Calculated properties

According to DFT (r2SCAN), S3 Tl1 Y1 Zn1 (Cmcm) has an E_hull of 47 meV/atom, a cohesive energy of 4.19 eV per atom, a mass density of 5.08 g/cm3 and a SOC-corrected formation energy of -1.406 eV per atom.

According to hybrid DFT (HSE06), potassium metathiosilicate (C2/m) has a calculated band gap Eg of 3.78 eV.

According to r2SCAN+rVV10, I5 Sr5 Tl1 (C2/m) has an average Bader charge of Tl of -2.73 e, an average Bader charge of Sr of 1.42 e and an average Bader charge of I of -0.88 e.

At the r2SCAN+rVV10 level, hexagonal Ta₅N₆ (101̄0)/cubic indium oxide (100) shows a closest atomic contact across the interface of 1.94 angstrom.

According to HSE06+SOC, electrons in Ba2LaSbO6 (R-3) has a thermopower at 600 K for a doping level of 1e+18 cm⁻³ of -596 uV/K, a thermopower at 600 K for a doping level of 1e+19 cm⁻³ of -400 uV/K, a thermopower at 600 K for a doping level of 1e+20 cm⁻³ of -220 uV/K and a thermopower at 600 K for a doping level of 1e+21 cm⁻³ of -84 uV/K.

At the DFT (r2SCAN) level, Bi2 Mo1 Zr6 (P6̄2m) shows an elastic stiffness C11 of 159 GPa, an elastic stiffness C12 of 102 GPa, an elastic stiffness C13 of 71.2 GPa, an elastic stiffness C33 of 151 GPa and an elastic stiffness C44 of 65.7 GPa.

According to rVV10, C1 S14 (R3̄m) (at a pressure of 6 GPa) has a cell volume per atom of 20.4 Å³ per atom. Experiment gives C1 S14 (R-3m) at ambient pressure a volume of 25.30 Å³/atom (diffraction).

At the hybrid DFT (HSE06) level, ordered TiFeIrAl₀.₅Ga₀.₅ (P4̄m2) shows a cell volume per atom of 13.1 Å³ per atom.

At the r2SCAN+rVV10 level, La4Sb2N2S (C2/m) shows a reflectance at 450 nm of 36 %, a reflectance at 550 nm of 34 %, a reflectance at 633 nm of 31 % and a reflectance at 650 nm of 31 %.

According to DFT (r2SCAN), AgBC4N4 (P-43m) has a softest optical mode frequency at q = 0 (negative if unstable) of 38.13 cm^-1, an average high-frequency dielectric constant of 2.436, an orientationally averaged refractive index in the long-wavelength limit of 1.561 and a Δn (ne − no) of 0.000.

At the MACE-MPA-0 (machine-learned potential) level, Sn2PbSi (I-42d) shows a cell volume per atom of 32.7 Å³ per atom.

According to DFT (r2SCAN), Ga2 Ge1 Mg1 N4 (Pmm2) has a cell volume per atom of 11.7 Å³ per atom.

At the r2SCAN+D3(BJ) level, a 2D form of ordered Hf₀.₈Zr₀.₂Se₂ (C2/m) (2 layers thick) shows an energy of cleavage of 0.35 J/m^2.

According to DFT (r2SCAN), pyrargyrite (silver orthothioantimonite) (remark: signs depend on the cell's orientation) has a frequency-doubling coefficient d33 of -50.8 pm/V, a frequency-doubling coefficient d22 of -6.12 pm/V and a frequency-doubling coefficient d31 of 5.50 pm/V.

At the DFT (r2SCAN) level, La3 O6 Sn1 (R3̄) shows a bulk elastic modulus of 116 GPa.

According to DFT (r2SCAN), Cl6 Ga2 Li1 Sc1 (P2₁/c) has a me* of 2.80 m0.

According to r2SCAN+SOC, Al1 Cr1 Rh2 (Fm3̄m) has an orbital magnetic moment of rhodium with spins along [1 1 1̄] of -0.009 μ_B and an orbital magnetic moment of rhodium with spins along [1 1̄ 0] of -0.004 μ_B.

According to r2SCAN+rVV10 shifted to the HSE06 gap, Cs2Pm2ZrSe6 (C2/m) has a refractive index at 589 nm normal to the ab plane of 2.41, a na(589 nm) of 2.70 and a refractive index n along [010] at λ = 589 nm of 2.72.

At the DFT (r2SCAN) level, the (110) surface of SrCa2Au (P4mm) (10.6 Å film) shows a γ_surf of 0.52 J/m^2.

At the HSE06+SOC level, p-type transport in Au1 Ir1 Se2 (R3̄m) shows a thermopower at 900 K for a doping level of 1e+18 cm⁻³ of 705 uV/K, a thermopower at 900 K for a doping level of 1e+19 cm⁻³ of 515 uV/K, a thermopower at 900 K for a doping level of 1e+20 cm⁻³ of 317 uV/K and a thermopower at 900 K for a doping level of 1e+21 cm⁻³ of 127 uV/K.

At the r2SCAN+rVV10 level, tetragonal TaRu (101)/hexagonal titanium (101̄0) shows a work of separation per unit area of 5.33 J/m^2, a closest atomic contact across the interface of 2.56 angstrom and a contact potential difference Φ(TaRu) − Φ(Ti) of 0.741 eV.

At the r2SCAN+rVV10 level, cubic gallium phosphide (110)/rhombohedral tellurium trioxide (011̄2) shows a work of separation per unit area of 2.43 J/m^2, a closest atomic contact across the interface of 1.55 angstrom and a dipole-induced potential shift at the interface of -3.11 eV.

According to DFT (r2SCAN), Al7 C3 N3 (P6₃mc) has a formation energy of -0.80 eV per atom.

According to DFT (r2SCAN), ordered CuBSe₁.₅S₀.₅ (C2) has an optical dielectric constant calculated with r2SCAN of 8.61.